Computed values

Crystal & Symmetry & Case & Theory & Remark & Result & observed \\
\hline
trigonal SrBi2O6 (0001) surface & P-31m & - & r²SCAN+rVV10 & about 1.9 eV more on a face of like energy & surface electron affinity (semilocal DFT) 3.97 eV; surface semilocal ionization energy 5.74 eV & - \\
BiO2 & C2/c & - & optB86b-vdW & - & mean atomic volume 14.3 Å^3/atom & volume 13.98 Å³/atom (diffraction) \\
monoclinic Cd3Mn5Cl16 & Cm & - & r²SCAN+U & - & width of the fully spin-polarized energy window below the VBM 0.09 eV; opposite-spin CBM relative to the overall CBM 0.04 eV & - \\
cubic Y2Mn2O7 & Fd-3m & at 600 kelvin & r²SCAN+U & - & κph 3.1 W/mK; phonon thermal conductivity of the isotopically pure crystal 3.1 W/mK; κL at 100 nm grain size 2.5 W/mK; thermal diffusivity of the lattice 0.89 mm²/s; heat capacity at constant volume (Cv) 3.45 MJ/(m³ K); heat-capacity-weighted anharmonic linewidth-to-frequency ratio in percent 4.9 & - \\
tetragonal Ca5Mg4Zn & P4/mmm & - & r2SCAN & - & n(Zn 3d) per atom summed over filled states 10; centre of gravity of the occupied Zn 3d states with respect to the Fermi energy -7.11 eV & - \\
monoclinic CeCm3(PO4)4 & Cm & - & r²SCAN+U & - & shortest P–O distance 1.54 angstrom; Cm–O nearest-neighbor distance 2.40 angstrom; shortest Ce–O distance 2.42 angstrom & - \\
monoclinic C5H3ClN2O2 & P2_1/c & - & r²SCAN+rVV10 & - & calculated min. direct gap 2.76 eV & - \\
orthorhombic KAuSe & Cmcm & conduction-band electrons & r²SCAN+SOC & - & maximum PF/τ at 300 K with a Seebeck coefficient of at least 100 μV/K in magnitude 5.6 ×10¹⁰ W/(m K² s); maximum PF/τ at 600 K with a Seebeck coefficient of at least 100 μV/K in magnitude 19 ×10¹⁰ W/(m K² s) & - \\